| Crystal | Symmetry | Case | Method | Result | experiment |
|---|---|---|---|---|---|
| Pd8Al21 | I41/a | (101) surface, ending in Al over PdAl2 | r²SCAN | surface energy 1.3 J/m² | - |
| Mn3 Sn1 | P6_3/mmc, hexagonal | - | r²SCAN+rVV10 | bulk modulus 74 GPa | bulk modulus 64.5 GPa (hexagonal kagome, antiferromagnetic, single crystal, 300 K, resonant ultrasound spectroscopy) |
| Ga3 Ge4 Sr2 Zn1 | P-4m2, tetragonal | - | r²SCAN | mean Bader charge (Sr) 1.42 e; mean Bader charge (Zn) 0.06 e; mean Bader charge (Ga) 0.01 e; mean Bader charge (Ge) -0.73 e | - |
| Hg1 Sn1 Sr1 | F-43m, cubic | (331) facet | r²SCAN+rVV10 | surface energy 0.8 J/m² | - |
| Hf2 Pd1 Ti1 | P4/mmm, tetragonal | - | r²SCAN | log moment slope with log volume 2.10; hydrostatic bulk modulus 125 GPa | - |
| CoNi4 | I4/m | - | HSE | net moment 1.1 μB per atom | - |
| Ba2 F2 Hg1 Te2 | P-4m2, tetragonal | - | HSE | theoretical smallest direct gap 1.883 eV | - |
| Cu1 Dy1 Pd1 Si2 | I-4m2, tetragonal | - | r²SCAN | density 7.96 g/cm³; energy above competing phases -5 meV/atom; states at Fermi level 0.31 per eV per atom | - |
| C16H8F2N2O2 | P21/c | - | HSE | theoretical least direct gap 1.56 eV; theoretical band gap with spin-orbit coupling 1.46 eV | C16H8F2N2O2 (P21/c): optical gap 1.66 eV (film, 20 nm, UV-vis absorption) |
| Ag1 Au1 Cl2 I2 | C2/c, monoclinic | - | HSE | theoretical band gap 1.5 eV | - |
| orthorhombic LiGaS2 | - | - | r²SCAN | spontaneous polarisation 61.1 μC/cm²; switching barrier upper bound 146 meV/atom; polar well depth upper bound 146 meV/atom; ideal switching field upper bound 37.0 MV/cm; non-polar reference's energy above the crystal 146 meV/atom | - |
| Rh5 Sn1 Zr2 | Pbam, orthorhombic | - | r²SCAN | states at the Fermi level per eV per atom of its element (Zr 4d) 0.14; states at the Fermi level per eV per atom of its element (Rh 4d) 0.56; states at the Fermi level per eV per atom of its element (Sn 5s) 0.015; states at the Fermi level per eV per atom of its element (Sn 5p) 0.14 | - |